DFT results

HSEsol run on MgTi2C (R3m, #160) finished: density of electronic states g(E) within roughly 0.2 eV on either side of the Fermi level = 0.451 states/eV per atom, Fermi-surface average of v_F = 4.111 10⁵ m/s
DFT (r2SCAN) run on AuAg (P-6m2, #187), (11-20) slab, film thickness 5.7 Å finished: density of electronic states g(E) within roughly 0.2 eV on either side of the Fermi level = 0.345 states/eV per atom
DFT (LDA) run on Cu2HgPbTe4 (I-42m) finished: density of electronic states g(E) within roughly 0.2 eV on either side of the Fermi level = 0.223 states/eV per atom
DFT (PBEsol) run on PdCu8 (I4/mmm, #139) (remark: doubtful: the k-mesh, or the interpolation on it, may be too coarse) finished: density of electronic states g(E) within roughly 0.2 eV on either side of the Fermi level = 0.298 states/eV per atom
hybrid DFT (HSE06) run on Fe4Ge (I4/m) finished: density of electronic states g(E) within roughly 0.2 eV on either side of the Fermi level = 0.412 states/eV per atom, spin polarization P close to the Fermi level = -44.25 %, maximum local spin moment = 2.874 μ_B
DFT (LDA) run on MnP-type IrSi (Pnma, #62), (010) slab, film thickness 8.1 Å finished: density of electronic states g(E) within roughly 0.2 eV on either side of the Fermi level = 0.503 states/eV per atom
HISS run on Ni3Zn3Si (R-3m, #166) (remark: doubtful) finished: density of electronic states g(E) within roughly 0.2 eV on either side of the Fermi level = 0.302 states/eV per atom
DFT (r2SCAN) run on Sr4Zn (I4/m) finished: density of electronic states g(E) within roughly 0.2 eV on either side of the Fermi level = 1.130 states/eV per atom
DFT (LDA) run on Y2NiZn (Fm-3m, #225), (110) slab, film thickness 12.1 Å finished: density of electronic states g(E) within roughly 0.2 eV on either side of the Fermi level = 0.716 states/eV per atom
optB88-vdW run on Ba2SrRuO6 (Fm-3m, #225) finished: density of electronic states g(E) within roughly 0.2 eV on either side of the Fermi level = 0.534 states/eV per atom, spin polarization P close to the Fermi level = 87.26 %, maximum local spin moment = 1.212 μ_B
DFT (r2SCAN) run on MoCr2Ge (Ama2, #40), -2% (010) biaxial strain finished: density of electronic states g(E) within roughly 0.2 eV on either side of the Fermi level = 0.637 states/eV per atom, ⟨σ_∥⟩ (tension positive) = -9.917 GPa
r2SCAN+SOC run on Heusler NbCo2Al (Fm-3m, #225), +1.6% (001) biaxial strain finished: density of electronic states g(E) within roughly 0.2 eV on either side of the Fermi level = 0.214 states/eV per atom, maximum local spin moment = 1.196 μ_B, magnitude of the largest atomic orbital magnetic moment = 0.033 μ_B; vs experiment: unstrained NbCo2Al (Fm-3m): ordered moment = 0.67 μB (for Co)